How well do first-principles methods describe UTeSe (Pnma)?

### Net moment
| source | value | notes |
|---|---|---|
| expt. | 0.3 μB | saturation moment per atom, PbCl2 type |
| expt. | 0.54 μB | saturation moment per atom, magnetisation |
| r2SCAN | 0.677 μB/atom | calculated |
| vdW-DF2 | 0.673 μB/atom | calculated |
| PBEsol | 0.67 μB/atom | calculated |
| PBEsol+SOC | 0.539 μB/atom | calculated |
| HSE06 | 0.671 μB/atom | calculated |
| LDA | 0.667 μB/atom | calculated |